Computed values

K3Ce2ThS6 [C2/m] by r2SCAN+rVV10 → cell volume per atom 28 Å³ per atom
monoclinic AgCuLa2Cd2P4 [Cm] by DFT-r2SCAN → cell volume per atom 22 Å³ per atom
monoclinic calcium aluminum oxide CaAl2O4 [P2_1/m], +1.2% [100] uniaxial strain by r2SCAN-L → cell volume per atom 10 Å³ per atom [experimental value: unstrained CaAl2O4 (P21/c): volume 12.73 Å³/atom (diffraction)]
B4AsN3 [P-43m] by DFT-PBEsol → cell volume per atom 8 Å³ per atom
monoclinic ordered Sc0.5Ga0.5N [Cm], +1% [010] uniaxial strain by DFT-r2SCAN → cell volume per atom 13 Å³ per atom
Pb4SnS4Se [R-3m], +2% biaxial strain in the (0001) plane by DFT-HSE06 → cell volume per atom 27 Å³ per atom
tetragonal ZnCN2 [I-42d] by DFT-HSE06 → cell volume per atom 13 Å³ per atom [experimental value: volume 13.16 Å³/atom (293 K, diffraction)]
monoclinic sodium lithium iridium oxide Na2Li2IrO4 [C2/m] by DFT-r2SCAN → cell volume per atom 11 Å³ per atom
Cs2HoLuS4 [P-3m1] by r2SCAN+rVV10 → cell volume per atom 28 Å³ per atom
monoclinic C14H11NO4 [C2/c] by r2SCAN+rVV10 → cell volume per atom 9 Å³ per atom
tetragonal CeCs2Se2Cl2 [I4/mmm] by r2SCAN+rVV10 → cell volume per atom 38 Å³ per atom
rhombohedral Li2SiTeO6 [R3] by DFT-r2SCAN → cell volume per atom 10 Å³ per atom